Simulation summary

Formula, Symmetry, Theory, Ratio of upper to lower edge energy of the lowest-energy phonon gap with the r2SCAN meta-GGA (taken as 1 if gapless), Phonon zero-point energy computed with the r2SCAN functional [meV atom⁻¹], "Lattice vibrational entropy (r2SCAN, T = 298 K) [J/(mol K)]", lab value
Bi4GeTe7, P-3m1, "r2SCAN+rVV10, harmonic", 1, 15.5, 599, "standard entropy 611 J/(mol K) (polycrystal, 298 K, EMF of concentration cells)"